{"compound": "stannite-type Cu2HgSnSe4", "system": "+1.5% uniaxial strain along [110], other dimensions held", "observed": "unstrained Cu2HgSnSe4 (stannite, I-42m): band gap 0.17 eV (300 K, direct)", "method": "HISS", "calculated min. direct gap [eV]": 0.778, "elastic strain energy [meV atom⁻¹]": 1.852, "uniaxial stress (+ tensile, − compressive) [GPa]": 1.569}
{"compound": "SiSn", "space_group": "P63mc", "system": "-1.5% biaxial strain in the (0001) plane", "method": "r2SCAN+D3(BJ)+SOC", "calculated min. direct gap [eV]": 0.816}
{"compound": "Sr2HfTe4", "space_group": "Pbam", "method": "HSE06 hybrid DFT", "calculated min. direct gap [eV]": 1.091}
{"compound": "barium hexafluorosilicate (BaSiF6)", "space_group": "R-3m", "method": "r2SCAN+SOC", "calculated min. direct gap [eV]": 8.794}
{"compound": "RbZnInCl6", "space_group": "P312", "method": "GW (G0W0@r2SCAN)", "calculated min. direct gap [eV]": 6.538}
{"compound": "CsC2N2Br", "space_group": "R-3m", "method": "M08-HX", "calculated min. direct gap [eV]": 8.997}
{"compound": "Al4PAs2Sb", "space_group": "P-42m", "method": "HSE06 hybrid DFT", "calculated min. direct gap [eV]": 1.254}
{"compound": "Cs2PbO2", "space_group": "P-1", "method": "HSE06 hybrid DFT", "calculated min. direct gap [eV]": 2.700}
{"compound": "hexagonal lithium peroxide", "space_group": "P63/mmc", "system": "-1.5% uniaxial strain along [11-20], other dimensions held", "observed": "unstrained LiO (P63/mmc): optical gap 3.0 eV (powder, 295 K, UV/Vis diffuse reflectance)", "method": "DD-RSH-CAM", "calculated min. direct gap [eV]": 6.974}
{"compound": "K2ThBr6", "space_group": "P-31m", "method": "r2SCAN+rVV10+SOC", "calculated min. direct gap [eV]": 4.381}
{"compound": "SnWMoS6", "space_group": "Cm", "method": "HISS", "calculated min. direct gap [eV]": 1.134}
{"compound": "Sc3AlN4", "space_group": "Pm-3m", "system": "at 20 GPa", "method": "QSGW", "calculated min. direct gap [eV]": 1.315}
{"compound": "Nb2MoO8", "space_group": "C2/m", "method": "HSE06 hybrid DFT", "calculated min. direct gap [eV]": 1.628}
{"compound": "indium antimonate (InSbO4)", "space_group": "Cmcm", "system": "on the lattice of InAsO4", "method": "HSE06 hybrid DFT", "calculated min. direct gap [eV]": 2.861}
{"compound": "RbSb2", "space_group": "C2/m", "system": "(110) surface, 8.0 Å film", "method": "HSE06 hybrid DFT", "calculated min. direct gap [eV]": 1.111}
{"compound": "C10H10F6ClN2P", "space_group": "C2/m", "method": "r2SCAN+D3(BJ)", "calculated min. direct gap [eV]": 4.574}
{"compound": "Al4PAsSb2", "space_group": "Cm", "system": "+1.5% uniaxial strain along [001]", "method": "GW (G0W0@r2SCAN)", "calculated min. direct gap [eV]": 1.769}
{"compound": "MgHgBeS3", "space_group": "P3m1", "method": "GW (G0W0@PBE)", "calculated min. direct gap [eV]": 2.135}
{"compound": "beta-Na2ThF6(10-10) surface", "system": "5.2 Å film", "method": "HISS", "calculated min. direct gap [eV]": 9.266}
{"compound": "B3N2P", "space_group": "I-4m2", "system": "at 12 GPa", "method": "DSH", "calculated min. direct gap [eV]": 2.623}
{"compound": "Na2CdSTe", "space_group": "P3m1", "system": "(11-20) surface, 6.8 Å film", "method": "N12-SX", "calculated min. direct gap [eV]": 2.538}
{"compound": "tin(II) bromide (SnBr2)", "space_group": "C2/m", "observed": "SnBr2 (Pnma): band gap 3.4 eV (powder, 300 K, diffuse reflectance)", "method": "HSE06 hybrid DFT", "calculated min. direct gap [eV]": 2.760}
{"compound": "InGa5Sb6", "space_group": "R3", "system": "+2% biaxial strain in the (0001) plane", "method": "HSE06 hybrid DFT", "calculated min. direct gap [eV]": 0.307, "elastic strain energy [meV atom⁻¹]": 8.688, "mean biaxial stress (tension positive) [GPa]": 2.564}
{"compound": "B2 barium telluride", "method": "PBE0", "calculated min. direct gap [eV]": 2.362}